Computed values

DFT (PBEsol) predicts that CaOs2Al3 (P4/mmm) has a volume of 16.3 Å³ per atom. DFT (r2SCAN) gives a random substitutional alloy of Nb$_{0.5}$V$_{0.5}$B (Cmcm) a volume of 10.3 Å³ per atom. SG4 gives K2BaIrO5 (Immm) (+1% biaxial strain in the (001) plane) a volume of 15.9 Å³ per atom. BEEF-vdW gives Ta$_2$FeCoNi$_4$ (Cmmm) a volume of 12.5 Å³ per atom. DFT (PBEsol) predicts that Sc$_3$Cu$_4$Si$_4$ (Immm) has a volume of 14.6 Å³ per atom. r2SCAN+U gives Na$_2$CuV$_2$O$_4$F$_6$·2H$_2$O (P2$_1$/c) a volume of 10.4 Å³ per atom. r2SCAN+U+rVV10 gives CeMnI$_6$ (P$\bar{3}$1m) a volume of 40.8 Å³ per atom. DFT (r2SCAN) gives Al$_2$MoO$_6$ (P4$_2$/mnm) a volume of 9.6 Å³ per atom. DFT (r2SCAN) gives Be$_2$SiO$_4$ (I$\bar{4}$) a volume of 8.5 Å³ per atom. In experiments on Be2SiO4 (R-3), the volume is 8.82 Å³/atom (diffraction). DFT (PBEsol) predicts that bcc In has a volume of 25.8 Å³ per atom. As measured, In (I4/mmm) has a volume of 26.02 Å³/atom (diffraction). DFT (r2SCAN) gives BaAu2SiS4 (C2221) a volume of 24.4 Å³ per atom. MS-PBEl gives AgGaSTe (I212121) a volume of 26.3 Å³ per atom. DFT (r2SCAN) gives Sc$_2$MnPd (P4/mmm) a volume of 18.4 Å³ per atom. HSEsol gives Rb$_3$Sb$_2$Br$_9$ (P$\bar{3}$m1) a volume of 36.0 Å³ per atom. Experiment gives it a volume of 37.89 Å³/atom (diffraction). optB88-vdW predicts that Gd$_4$GaSbS$_9$ (Aea2) has a volume of 22.5 Å³ per atom. In the lab, Gd4GaSbS9 (Aea2) shows a volume of 22.16 Å³/atom (293 K, diffraction). r2SCAN+rVV10 predicts that SnN$_2$O$_6$ (P2$_1$) has a volume of 12.4 Å³ per atom.